Computed values

Compound, Symmetry, Case, Theory, Mean atomic volume [A^3/atom], experiment
tetragonal Ga2AlP2As, #119, -, PET-OMat-S (machine-learned potential), 21.8, -
wurtzite AlP, -, -, AM05, 20.5, -
monoclinic BaZnO2, #15, -, r²SCAN, 18.4, BaZnO2 (P3121): volume 16.84 Å³/atom (diffraction)
trigonal BaBNF2, #150, -, r²SCAN, 15.8, -
cubic Pb2MgWO6, -, -, r²SCAN+rVV10, 12.5, Pb2MgWO6 (Pnma): volume 12.88 Å³/atom (diffraction)
tetragonal HgUF6, #84, -, r²SCAN+U, 14.5, -
cubic Rb2TeBr6, -, -, vdW-DF, 36.7, -
orthorhombic Yb3Hf2O7, #36, -, HSE06, 13.6, -
rutile GeO2, #136, -, rigid-ion Morse (force field), 9.4, volume 9.21 Å³/atom (diffraction)
rhombohedral GeTe, -, -0.75% biaxial strain in the (0001) plane, PBEsol, 26.0, unstrained GeTe (Fm-3m): volume 26.81 Å³/atom (diffraction)
orthorhombic FeCoAs2, #26, -, r²SCAN, 13.7, -
triclinic RbInSi2Te6, #1, -, r²SCAN+rVV10, 35.4, -
Co3Rh, P63/mmc, -, r²SCAN, 11.7, -
Co2Se2ICl, Pmm2, -, r²SCAN+rVV10, 21.4, -
monoclinic Tl2MnTcCl6, #12, -, r²SCAN+rVV10, 23.6, -
TaCo3, P63/mmc, -, r²SCAN, 11.8, TaCo3 (Pm-3m): volume 12.36 Å³/atom (diffraction)
tetragonal BaRh2P4, #139, -, r²SCAN, 18.9, -
tetragonal Ba2PbTeO6, #87, -, HSE06, 16.2, -
trigonal Li3Ga2I6, #162, -, r²SCAN+rVV10, 34.9, -
Cu3Au-type PtCu3, -, -1.2% uniaxial strain along [001], r²SCAN, 12.5, -
tetragonal Ti2RuCu, #123, -, PBEsol, 14.0, -
rhombohedral ZnSiN2, #160, -0.75% biaxial strain in the (0001) plane, PBE+D3(BJ), 10.4, -
monoclinic Sm(OH)S·H2O, #8, -, vdW-DF-cx, 12.4, -
BaPb3F8, Pm, -, PBE0, 17.0, -